Computed values

[r2SCAN] cesium lithium manganese hydride Cs₂LiMnH₆ (No. 164): V/N = 16.4 Å³ per atom
[r2SCAN] PdIrO4 (P2/m): density ρ = 9.39 g/cm^3, E_hull (compound itself excluded from the hull) = -20 meV/atom, cohesive energy = 4.48 eV per atom, Fermi-level density of states = 0.12 per eV per atom
[PBEsol] intermetallic TiPd₃ (No. 139): ρ(300 K) = 11.2 μΩ·cm
[r²SCAN+rVV10] thallium silver cadmium selenide TlAgCd₂Se₄ (No. 121): formation enthalpy = -0.46 eV per atom
[PBEsol] intermetallic TiMo (No. 65), shear strain of +1.12% between the [100] and [010] directions: lowest zone-center optical phonon frequency (negative if imaginary) = 175.1 cm-1
[r2SCAN] FNi₂O₂ (No. 2): largest site-resolved magnetic moment = 1.58 μB, J_s = 0.00 T, magnetic energy difference ΔE = E_other − E_FM (lowest-energy other order) = -8.6 meV per magnetic atom
[GW (G₀W₀@PBE)] elemental silicon (Si), pressure: 6 GPa: calculated E_g (direct) = 3.207 eV; vs measured: Si (Fd-3m) at ambient pressure: smallest direct gap = 3.29 eV (single crystal, 300 K, low-field Schottky-barrier electroreflectance)
[r²SCAN+rVV10] AlCsS₄Si (No. 82): calculated band gap = 4.03 eV
[PBE] fluorite-type CoSi2 (Fm-3m): V/N = 12.8 Å³ per atom; vs measured: volume = 12.87 Å³/atom (diffraction)
[r²SCANh] actinium magnesium phosphide Ac₂Mg₃P₄ (No. 156): calculated band gap = 1.17 eV
[PBEsol] zirconium technetium antimonide Zr₆TcSb₂ (No. 189): resistivity of a square wire of width 8 nm at 300 K = 76.8 μΩ·cm
[PBEsol] hafnium oxysulfide (HfOS) (No. 198), (001) slab, slab thickness = 8.5 Å: surface energy γ = 1.59 J m⁻²
[PBEsol] distrontium nitride (Sr₂N) (No. 166): basal-plane resistivity scaling figure of merit (ρ_0λ) = 25.40 10⁻¹⁶ Ω m², out-of-plane (c-axis) ρλ product = 179.0 10⁻¹⁶ Ω m²
[PW91] rock-salt tin monoarsenide: V/N = 25.1 Å³ per atom
[r²SCAN+rVV10] GeHfS (No. 129): V/N = 17.2 Å³ per atom; vs measured: volume = 17.25 Å³/atom (diffraction)
[r2SCAN] Hf4ZrCN4 (Imm2): calculated band gap = 0.00 eV
[r²SCAN+rVV10] intermetallic SrSn₂ (No. 63): largest principal plasma frequency = 6.87 eV, plasma frequency anisotropy (ω_p,max − ω_p,min) = 5.22 eV
[PBEsol] moissanite-6H (carborundum): V/N = 10.4 Å³ per atom; vs measured: volume = 10.36 Å³/atom (6-layer polytype, diffraction)
[PBEsol] indium metal (In) (No. 225): V/N = 25.6 Å³ per atom; vs measured: In (I4/mmm): volume = 26.02 Å³/atom (diffraction)
[r²SCAN+rVV10] Sc2Ge2S5 (P-3m1), sheet, 1 layer: energy of cleavage = 0.28 J m⁻²
[r²SCAN+U+rVV10] Ge₂LiMnO₆ (No. 53): magnetic energy difference ΔE = E_other − E_FM (lowest-energy other order) = -2 meV per magnetic atom
[PBEsol with the coupling to phonons] lutetium gallium iodide LuGaI (No. 164): Sommerfeld coefficient = 2.07 mJ/(mol K²)
[VASP (PBEsol with hybrid band edges)] crystal of GaAs grown at anion share 0.7 and a temperature of 1000 °C, with beryllium doping of 10^19.15 per cm³: base-10 logarithm of the hole concentration per cm³ = 19.15, common logarithm of the compensating charge per cubic centimetre = 17.15, log₁₀ of the solubility C_sol in cm⁻³ = 20.65, chemical potential excess over saturation = -0.696 eV
[r²SCAN+rVV10] BaBeH₄O₄ (No. 100): net spin moment = 0.00 μB/atom